| Compound | Symmetry | Case | Method | Remark | Result | observed |
|---|---|---|---|---|---|---|
| Mn5Co8Al3 | Pm-3m | - | DFT (r2SCAN) | - | energy of formation -0.29 eV/atom | - |
| Zn2Mo3O8 | P63mc | - | r2SCANh | - | net moment 0.00 μB/atom | - |
| rock-salt sodium iodide | - | - | revTPSS | - | calculated band gap 3.98 eV | band gap = 5.9 eV (300 K, Tl-activated scintillator) |
| Zn3WN4 | P-43m | - | r2SCAN, averaged at 300 K | - | mean hole mass 1.13 mₑ | - |
| C49 titanium disilicide | - | - | DFT-PBE | - | net moment 0.00 μB/atom | - |
| Pt2Si | I4/mmm | +3.38% shear strain between [100] and [001] | DFT-PBEsol | - | lowest optical phonon at the zone centre (negative if imaginary) 137.2 cm⁻¹; electron-phonon coupling constant λ 0.266; electrons' mean free path at 300 K 35.67 nm | - |
| Ni3CoMn4Te4 | P-43m | - | DFT-PBE | - | density 7.51 g/cm³; cohesive energy 3.80 eV/atom; states at Fermi level 0.22 per eV per atom | - |
| orthorhombic strontium stannate | Pnma | - | DFT (r2SCAN) | - | net moment 0.00 μB/atom | - |
| K4CdP2 | R-3m | +2% uniaxial strain along [0001] | DFT (LDA) | doubtful | static permittivity 8.3 | - |
| CsLuF4 | Cmcm | - | DFT (r2SCAN) | - | net moment 0.00 μB/atom | - |
| rutile rhodium dioxide | - | on the lattice of IrO2 | DFT-PBEsol | - | phonon-limited resistivity at 300 K 11.0 μΩ cm | RhO2 (P42/mnm): resistivity = 80 μΩ cm (film, 295 K) |
| 50% GaSb-alloyed GaAs:Zn (N_Zn = 10^16.4 cm⁻³, T_growth = 550 °C, anion share = 0.3) | - | - | VASP (PBEsol with hybrid band edges) | - | log10 of the holes per cm³ 16.50; acceptor level 0.0165 eV; log10 of the solubility per cm³ 19.58; supersaturation -0.992 eV | - |
| Th4Be3C5 | Pmm2 | - | DFT (r2SCAN) | - | share of sunlight that a flat surface absorbs 54 %; plasmonic quality −ε1/ε2 at 633 nm 0.00; reflectance at 633 nm 45 %; transmittance of daylight through a film 10 nm thick 39 % | - |
| pyrite-type MgSe2 | - | - | LAK | - | calculated smallest direct gap 2.557 eV | - |
| zinc silicate-II | - | - | a calculation of effective masses (r2SCAN on HSE06's structure, without spin-orbit coupling) | - | hole mass in the lightest direction 4.52 mₑ; hole mass in the heaviest direction 8.96 mₑ; holes' distance to the next band at their edge 0.14 eV; electrons' least distance to the next band, among the states near their edge 3.76 eV; holes' least distance to the next band, among the states near their edge 0.02 eV | - |
| Cs2PbB2O5 | C2 | - | DFT (r2SCAN) | - | energy of formation -2.11 eV/atom | - |
| PbBrCl3 | C2/m | - | DFT (r2SCAN) | - | electronic permittivity 4.43 | - |
| Ba2GaTaO6 | Fm-3m | - | hybrid DFT (HSE06) | - | calculated band gap 5.58 eV | - |
| Cu2ZnTcO6 | P1 | - | DFT (r2SCAN) | the magnetic order is undecided | largest atomic moment 0.49 μB; magnetisation 0.00 T; lead of parallel spins over the best other order -1 meV per magnetic atom | - |
| InBN2 | P-4m2 | -1% biaxial strain in the (110) plane | DFT-PBEsol | - | lattice constant a 2.917 Å; lattice constant c 4.598 Å; density 6.523 g/cm³; mean distance to the nearest neighbour 1.769 Å; shortest distance from In to its first shell of neighbours 2.098 Å; longest distance from In to its first shell of neighbours 2.098 Å | - |
| Na2TiTeO6 | R-3 | - | DFT (r2SCAN) | - | volume 11.0 Å³/atom | - |
| Ir4Se3Br6 | P1 | - | r2SCAN+D4 | - | net moment 0.00 μB/atom | - |
| EuMg2Bi2 | P-3m1 | - | DFT-PBE | - | largest atomic moment 6.90 μB; magnetisation 0.51 T; size of the spin polarisation at Fermi level 99 %; lead of parallel spins over the best other order 1 meV per magnetic atom | saturation moment per atom = 1.36 μB (trigonal CaAl2Si2-type, single crystal, 2 K, SQUID magnetometry) |
| Ra3PtI4 | P63/m | - | hybrid DFT (HSE06) | - | calculated band gap 1.02 eV | - |